Tables give the atomic electron affinity of phosphorus as 0.75 eV. The atomic electron affinity of sulfur is 2.08 eV. For chlorine, the atomic electron affinity is 3.61 eV. What is the atomic electron affinity of argon? It is zero or negative, since the atom doesn't bind an extra electron. Potassium's atomic electron affinity is 0.50 eV. The atomic electron affinity of calcium is 0.025 eV.